We ran rVV10 on hawleyite (CdS) and found that its effective isotropic shear modulus μ is 15.2 GPa, its isotropic modulus of elasticity E is 41.7 GPa, its Poisson's ratio (polycrystalline average) is 0.375, its C11 is 66.4 GPa, its C12 is 49.9 GPa and its C13 is 49.9 GPa. In the lab, CdS (P63mc) shows a Young's modulus of 45 GPa and a Poisson's ratio of 0.364 (isotropic average of measured elastic constants). In the lab, CdS (hexagonal, P63mc) shows a shear modulus of 15 GPa (polycrystal, 293 K).
We ran r2SCAN+D3 on crednerite (CuMnO2) and found that its effective isotropic shear modulus μ is 45.2 GPa, its isotropic modulus of elasticity E is 122 GPa, its Poisson's ratio (polycrystalline average) is 0.349, its C11 is 138 GPa, its C12 is 61.9 GPa and its C13 is 97.1 GPa.
When α-Hf is calculated with optB88-vdW, the effective isotropic shear modulus μ is 53.5 GPa, the isotropic modulus of elasticity E is 139 GPa, the Poisson's ratio (polycrystalline average) is 0.295, the C11 is 184 GPa, the C12 is 74.0 GPa and the C13 is 74.9 GPa. Measurements on it find a shear modulus of 56 GPa (hcp, polycrystal, 298 K), a Young's modulus of 141 GPa (97.0 wt% Hf, 2.8 wt% Zr), a Poisson's ratio of 0.3 (97.0 wt% Hf, 2.8 wt% Zr), a C11 of 188.1 GPa (hexagonal, single crystal, 298 K), a C12 of 74.7 GPa (hcp, single crystal, 73 K, contains 4.1 mass% Zr) and a C13 of 66.1 GPa (hcp, single crystal, 298 K, contains 4.1 mass% Zr).
When ReO3-type ScF3 is calculated with DFT-r2SCAN, the effective isotropic shear modulus μ is 46.1 GPa, the isotropic modulus of elasticity E is 120 GPa, the Poisson's ratio (polycrystalline average) is 0.302 and the C11 is 272 GPa.